crystal, symmetry, system, method, remark, result, lab value
Sc2Ga8Al, P4/mmm, -, DFT-r2SCAN, -, mean net atomic charge of Sc from Bader analysis 1.41 e; mean net atomic charge of Ga from Bader analysis -0.51 e; mean net atomic charge of Al from Bader analysis 1.26 e, -
ordered CdIn1.5Al0.5O4, "R-3m, #166", -, DFT-r2SCAN, -, electron effective mass 0.23 m0, -
D022 MoNi3, -, -, DFT-HSE06, -, stiffness matrix element C13 196.2 GPa; stiffness matrix element C33 366.8 GPa; stiffness matrix element C44 144.1 GPa; ν_VRH 0.325; vL (polycrystal) 6.319 km s⁻¹; aggregate shear-wave velocity VS 3.220 km s⁻¹, -
Ag2NiMnO4, "P2/m, #10", temp. 300 K, r2SCAN+U, -, median free path ℓ of the phonons that carry heat 39 nm; median group speed of heat-conducting phonon modes 3.5 km s⁻¹; thermal-conductivity-weighted median phonon lifetime 14 ps, -
YTa2Fe2, "I4/mmm, #139", -, r2SCAN + spin-orbit coupling, -, orbital moment of Fe for c-axis magnetisation 0.039 Bohr magnetons, -
RbVO2(IO3)2, "P-1, #2", holes, r2SCAN + spin-orbit coupling, "The holes are so heavy that they may hop rather than move in bands, which the calculation assumes", (S²σ/τ)_max at T = 300 K 3.1 ×10¹⁰ W/(m K² s); (S²σ/τ)_max at T = 600 K 2.9 ×10¹⁰ W/(m K² s); (S²σ/τ)_max at T = 900 K 4.0 ×10¹⁰ W/(m K² s), -
WMnCo, "Imma, #74", -, r2SCAN + spin-orbit coupling, -, orbital magnetic moment of manganese with spins along the a axis 0.042 Bohr magnetons, -
Ta7C3, P-3, -, DFT-r2SCAN, -, formation energy from the elements -0.56 eV/atom, -
CuAl(SO4)2, C2/m, -, DFT-r2SCAN, -, electric field gradient (EFG) Vzz at copper nuclei -7.64 ×10²¹ V/m²; EFG asymmetry parameter η at the Cu site 0.22; Cu quadrupolar coupling constant CQ (absolute value) 40.6 MHz; Cu NQR frequency ν_NQR (highest line) 20.5 MHz; electric field gradient (EFG) Vzz at aluminum nuclei 0.44 ×10²¹ V/m²; EFG asymmetry parameter η at the Al site 0.01, -
CuZnP2O7, "C2, #5", "substitutional F on the O site (F_O) (site 1 of 4), on 1 of 28 sublattice sites", DFT-r2SCAN, -, calculated width of the largest electronic gap close to EF 2.327 eV, -
TiGeO4, "P2_1/c, #14", Ti on the Ge site (Ti_Ge), r2SCAN with HSE06 band edges, further charges may be stable, (2+/0) thermodynamic transition level above the valence band edge 0.05 eV; (2+/0) thermodynamic transition level below the conduction band edge 3.17 eV, -
Rb2CrF5, "Pnma, #62", -, r2SCAN+U, -, average volume per atom 16.1 Å³ per atom, volume = 16.11 Å³/atom (diffraction)
Li2InICl2, I-42m, -, DFT (LDA), -, electron effective mass 0.49 m0, -
"CdSnP2(100) [I-42d] with a CuI(100) [F-43m] overlayer, coincidence cell 3", -, -, r2SCAN+rVV10, -, separation work 1.01 J/m2; closest approach of atoms across the junction 2.18 angstrom; interface dipole 0.71 eV, -
VO2, Pbca, at 300 K, r2SCAN+U, "These force constants put the top of the spectrum at 813 cm⁻¹, where frozen waves give 856, so the fit is doubtful", upper cut-off frequency enclosing 50% of the integrated spectral thermal conductivity κ(ω) 102 cm⁻¹; upper cut-off frequency enclosing 90% of the integrated spectral thermal conductivity κ(ω) 253 cm⁻¹, -
KTA, "Pna2_1, #33", -, r2SCAN0, -, formation energy from the elements -2.40 eV/atom, -
Cs2CdCr4O14·2H2O, "P-1, #2", -, DFT-HSE06, -, calculated electronic band gap 4.18 eV, -
Pd12PtAu3, "P4/mmm, #123", -, DFT-r2SCAN, -, mean net atomic charge of Pd from Bader analysis 0.06 e; mean net atomic charge of Pt from Bader analysis -0.20 e; mean net atomic charge of Au from Bader analysis -0.16 e, -
MnNiZnGa, "F-43m, #216", -, DFT-r2SCAN, -, optical absorption per unit volume of a small spherical particle in water between 400 and 700 nm 16 μm²/μm³; optical absorption per unit volume of a small spherical particle in water between 700 and 1350 nm 9.8 μm²/μm³, -
CsRb2CeF6, "P2_1/c, #14", -, r2SCAN+U, -, μ_Ce 0.93 Bohr magnetons, -
Fr3ICl2, "P-3m1, #164", -, r2SCAN+rVV10, -, formation energy from the elements -2.03 eV/atom, -
In2Se3(10-10) [P6_1]/AgBr(110) [Fm-3m] heterojunction, -, -, r2SCAN+rVV10 with HSE06 band edges, -, valence band step from AgBr to In2Se3 0.09 eV; conduction band step from AgBr to In2Se3 0.01 eV, -
Co2RhNi2Al5, "Amm2, #38", "+1% equibiaxial strain in (010), other strain components zero", PET-OMat-S (machine-learned potential), -, elastic strain energy 2.982 meV per atom; mean in-plane stress (negative in compression) 3.806 GPa, -
CrAsO4, Pnma, -, r2SCAN+U, -, electron effective mass for density of states calculations 1.7 m0; electron effective density of states (Nc) at 300 K 5.6e+19 cm^-3; energy of the next same-spin conduction band above the lowest conduction band 0.00 eV; energy of the opposite-spin conduction band minimum above the CBM 0.62 eV; effective mass (holes) 4.7 m0; effective hole mass for density of states calculations 3.8 m0, -
Sr2Au, "Fm-3m, #225", -, DFT-PBEsol, -, lowest Γ-point phonon frequency excluding acoustic modes (imaginary reported as negative) 85.72 cm⁻¹; λep 0.725; mean free path le of conduction electrons at 300 K 4.362 nm, -
SrAu3Zn, "I4mm, #107", -, DFT-r2SCAN, -, mean Sr Bader volume 19.2 Å³; mean Au Bader volume 25.8 Å³; mean Zn Bader volume 14.1 Å³, -
wurtzite-stannite copper cadmium germanium sulfide, "Pmn2_1, #31", -, "strained cells' levels (r2SCAN, without spin-orbit coupling)", -, electron deformation potential 6.1 eV, -
SrPd2InSn, P4/nmm, -, DFT-r2SCAN, -, interband contribution to ε2 at 3 eV 5.9; interband contribution to ε2 at 5 eV 5.4, -
V4O3F9, "P1, #1", -, r2SCAN+U, -, mean V Bader volume 7.1 Å³; mean O Bader volume 14.7 Å³; mean F Bader volume 13.9 Å³, -
ordered Sc0.125Ga0.875N, "Cm, #8", temp. 600 K, DFT-r2SCAN, -, κ_lat 38 W m-1 K-1; isotope-pure lattice thermal conductivity (LTC) 40 W m-1 K-1; κph with boundary scattering for 100 nm grains 19 W m-1 K-1; phonon thermal diffusivity Dph 12 mm²/s; isochoric heat capacity Cv 3.20 MJ/(m³ K); anharmonic phonon line width in % of frequency (heat-capacity-weighted average) 0.70, -
Na2LiGaF6, "P2_1/c, #14", -, DFT-r2SCAN, -, electric field gradient (EFG) Vzz at sodium nuclei -0.57 ×10²¹ V/m²; EFG asymmetry parameter η at the Na site 0.26; Na quadrupolar coupling constant CQ (absolute value) 1.44 MHz; Na NQR frequency ν_NQR (highest line) 0.726 MHz; electric field gradient (EFG) Vzz at lithium nuclei 0.016 ×10²¹ V/m²; EFG asymmetry parameter η at the Li site 0.84, -
AgAuNiIn, "P3m1, #156", -, rev-vdW-DF2, -, average volume per atom 17.0 Å³ per atom, -